orthorhombic MgBa₂P₂ [Ibam, No. 72], neutral missing magnesium atom, 30-atom cell, chemical potentials of the pure elements by DFT (LDA) (remark: doubtful: it includes the strain energy of another functional's geometry) -> ΔEf 2.77 eV
tetragonal Ba₄As₂S [I-42d, No. 122] by HSE06 with spin–orbit coupling -> 900 K conductivity-to-relaxation-time ratio (undoped) 0.00017 ×10¹⁸ per Ω m s
monoclinic RuAsTe [P2₁/c, No. 14] by DFT (r2SCAN) (remark: without LO-TO splitting) -> maximum zone-center phonon frequency (no LO-TO splitting) 294 cm^-1
orthorhombic CaSr₃O₄ [Cmmm, No. 65], substitutional chlorine on the oxygen site, Wyckoff site 4h, x = 0.26, y = 0, z = 0.5, growth conditions giving the lowest defect formation energy by r2SCAN with HSE06 band edges -> formation energy with the Fermi level at midgap -0.14 eV
orthorhombic In₂Zr₅Si₂ [Cmce, No. 64] by DFT (r2SCAN) -> interband ε2 at 0.5 eV 52, interband ε2 at 0.75 eV 42, interband ε2 at 1 eV 34, interband ε2 at 1.25 eV 24, interband ε2 at 1.5 eV 23, interband ε2 at 2 eV 20
tetragonal Mg₂LaSb₂ [I4/mmm, No. 139] by r2SCAN+rVV10 -> ⟨q_Bader⟩(La) 1.45 e, ⟨q_Bader⟩(Mg) 1.52 e, ⟨q_Bader⟩(Sb) -2.25 e
cubic InRuCoNb [F-43m, No. 216] by r2SCAN with spin–orbit coupling -> magnetic anisotropy constant K -0.20 MJ/m³, anisotropy energy E_ani -0.076 meV per magnetic atom
Al2GeO4 [Ama2] by r2SCAN with spin–orbit coupling -> spin splitting of the valence band 0.00 meV, SOC-induced conduction-band spin splitting 0.00 meV
orthorhombic Pt₃Ge₂ [Pnma, No. 62] by DFT (r2SCAN) -> free-carrier plasma energy without interband screening 3.74 eV, lowest bare plasma energy over all polarisations 3.07 eV, fraction of incident sunlight absorbed by an opaque specimen 41 %, T_lum (film thickness 10 nm) 25 %, mean interband ε″ (800–2500 nm) 40
Ir2CrAl [P4/mmm] by DFT (r2SCAN) -> maximum ρλ over the transport axes 18.5 ×10⁻¹⁶ Ω m²
hexagonal V₃RbF₉ [P6/mmm, No. 191] by r2SCAN+U -> lightness in the CIE L*a*b* color space 20, a* value -1, yellowness (b*) -5, CIE 1976 a,b chroma 5
In3GaSb4 [R-3m] by DFT-PBEsol -> formation energy 0.02 eV per atom
InGa2N3 [Imm2], at 2.5 GPa by SCAN0 -> calculated band-gap energy 2.83 eV
ScAlTeO6 [P-31c] by DFT (r2SCAN) -> modulus of rigidity (G) 103 GPa, Young's modulus E 261 GPa, Poisson ratio 0.26, ρ 5.04 g cm⁻³, hydrostatic bulk modulus 178 GPa, universal elastic anisotropy index 0.23
LaY2Ge4 [Immm] by DFT-PBEsol -> intrinsic resistivity at 300 K 41.2 μΩ cm
monoclinic C₁₃H₁₉ClO₄ [P2₁, No. 4] by r2SCAN+rVV10 -> hole effective mass along [100] 7.2 m₀, hole eff. mass (b direction) 18 m₀, hole effective mass along [001] 32 m₀
TiNiPtAl [F-43m] by DFT (r2SCAN) -> avg. Bader vol. (Ti) 9.2 Å3, avg. Bader vol. (Ni) 14.8 Å3, avg. Bader vol. (Pt) 25.1 Å3, avg. Bader vol. (Al) 6.5 Å3
hexagonal SnCuHf [P6₃/mmc, No. 194] by DFT (LDA) (remark: doubtful: the k-mesh, or the interpolation on it, may be too coarse) -> DOS within ~0.2 eV of EF 0.359 states/eV per atom
cubic Sn₂Sc₆O [Fm-3m, No. 225], (100) surface plane, Sc₄O-terminated, with Sc₂Sn₂ beneath by DFT (r2SCAN) -> E_vac − EF 3.67 eV
monoclinic YSeF (yttrium fluoroselenide) [P2₁/m, No. 11], native yttrium interstitial by r2SCAN with HSE06 band edges -> ZPL position for electron capture by a center of charge +3 1.75 eV, relaxation energy for electron capture in charge state +3 0.95 eV, emission peak energy for radiative electron capture in charge state +3 0.80 eV, PL band width W(300 K) for electron capture by the +3 state 0.53 eV
rhombohedral Mn₂IBrCl₂ [R3m, No. 160] by r2SCAN+U+rVV10 -> bulk/shear modulus ratio 1.87, longitudinal sound velocity 3.10 km s⁻¹, shear sound velocity 1.73 km s⁻¹, mean sound velocity vm 1.93 km s⁻¹, θ_Debye 192 K, lower limit of lattice thermal conductivity 0.41 W/m-K
hR3-calcium disilicide by DFT (r2SCAN) -> cell volume per atom 22.4 Å³/atom [experiment: CaSi2 (P-3m1): volume = 22.25 Å³/atom (diffraction)]
defect chalcopyrite Al₂HgTe₄ by DFT-PBEsol -> θD from the mean sound velocity 182.2 K
cubic PdAsSe [P2₁3, No. 198] by DFT (r2SCAN) -> phonon cutoff energy 30 meV
Y2Rh4Ge3 [Cmce] by DFT (r2SCAN) -> σ_abs/V for a small spherical nanoparticle in water at λ = 400–700 nm 15 μm²/μm³, σ_abs/V for a small spherical nanoparticle in water at λ = 700–1350 nm 5.5 μm²/μm³
orthorhombic Ti₃Sc [Cmcm, No. 63] by PBEsol+DMFT -> highest long-lived on-site d-electron moment in the paramagnetic (PM) phase 0.147 μ_B, largest instantaneous d-shell moment m_inst 1.691 μ_B, ratio of the quasiparticle effective mass to the band mass 1.190
C13H10N4O4 [P-1] by r2SCAN+rVV10 shifted to the HSE06 gap -> n∞ 2.00, electronic contribution to the dielectric constant 4.01, refractive index at a wavelength of 589 nm 2.25, birefringence Δn at long wavelengths 0.814, Δn(589 nm) 1.273, energy at which direct absorption first reaches 1 per micrometre 2.75 eV
monoclinic Ce₄N₂Se₃ [C2/c, No. 15], at T = 600 K by DFT (r2SCAN) -> cubic anharmonic force as a percentage of the harmonic force at classical thermal displacements 22, percent 4-phonon contribution to τ⁻¹ of heat-carrying phonons 14, percentage contribution of tunneling to thermal conductivity 17
tetragonal TiMnSr₂O₆ [P4/mmm, No. 123] by r2SCAN+U -> u_rms of Sr along c at 298 K 0.075 Å, Sr RMS displacement ⊥ c at 298 K 0.074 Å, u_rms of Mn along c at 298 K 0.056 Å, Mn RMS displacement ⊥ c at 298 K 0.048 Å, u_rms of Ti along c at 298 K 0.053 Å, Ti RMS displacement ⊥ c at 298 K 0.058 Å
BaFe2PAs [I4mm], -0.75% uniaxial strain along [100] by MS-PBEl -> DOS within ~0.2 eV of EF 0.581 states/eV per atom, energy difference ΔE with respect to the unstrained lattice 0.449 meV per atom, uniaxial stress σ (positive in tension) -1.003 GPa
rhombohedral Al₃TiY₂ [R-3m, No. 166] by DFT (r2SCAN) (remark: The state that began with all its spins parallel has lost its moments, and lies 22 meV per spin above this order in r2SCAN, which is far less than parallel spins do in the model. So its spins don't follow the model, and none of these values can be relied on) -> average on-site plus induced spin moment μs per Ti 0.65 μ_B
hexagonal Zn₃CuSc₃Si₂ [P-62m, No. 189] by DFT (r2SCAN) -> bulk modulus 107 GPa